Within DFT (PBEsol), CaAl2Si2-type BaCd2As2 (space group P-3m1) is found to have a lowest optical phonon at the zone centre (negative if imaginary) of 54.57 cm⁻¹, a mean lattice thermal conductivity at 300 K of 3.341 W/(m K), a lattice thermal conductivity across the c axis at 300 K of 3.815 W/(m K) and a mean lattice thermal conductivity at 300 K with a single isotope of each element of 3.371 W/(m K). In the lab, it shows a thermal conductivity of 2.83 W/(m K) (polycrystal, 295 K, laser flash).